Simulation summary

PBEsol+DMFT run on TiAuAl (space group P-6m2) finished: electronic specific heat coefficient = 7.974 mJ/(mol K²)
PBEsol+DMFT run on rutile vanadium(IV) oxide (VO2), at the lattice parameters of CrO2 finished: electronic specific heat coefficient = 23.982 mJ/(mol K²)
PBEsol+DMFT run on TiVGe (space group I4/mmm, #139), -0.5% [100] uniaxial strain finished: electronic specific heat coefficient = 4.896 mJ/(mol K²)
PBEsol+DMFT run on WRu3N4 (space group Pmm2, #25) finished: electronic specific heat coefficient = 13.848 mJ/(mol K²)
PBEsol+DMFT run on ZrTiMn2Co2 (space group P-4m2, #115), (2,2) superlattice finished: electronic specific heat coefficient = 38.970 mJ/(mol K²)
PBEsol+DMFT run on MgSc2Co (space group P4/mmm) finished: electronic specific heat coefficient = 10.416 mJ/(mol K²)
PBEsol+DMFT run on Ti2Pt (space group I4/mmm, #139) finished: electronic specific heat coefficient = 4.233 mJ/(mol K²)
PBEsol+DMFT run on SrCoS2 (space group P4/nmm, #129) finished: electronic specific heat coefficient = 14.100 mJ/(mol K²)
PBEsol+DMFT run on delafossite PdCoO2, shear strain of +2.4% between the [1-100] and [0001] directions finished: electronic specific heat coefficient = 1.436 mJ/(mol K²); vs expt.: unstrained PdCoO2 (R-3m): Sommerfeld coefficient 1.28 mJ/(mol K²)
PBEsol+DMFT run on TaNb2W3 (space group P4/mmm, #123) finished: electronic specific heat coefficient = 9.378 mJ/(mol K²)
PBEsol+DMFT run on Mo3Rh2Co (space group P-6m2, #187), external pressure of 2 GPa finished: electronic specific heat coefficient = 21.192 mJ/(mol K²)
PBEsol+DMFT run on Ta4V3 (space group P6/mmm, #191) finished: electronic specific heat coefficient = 21.294 mJ/(mol K²)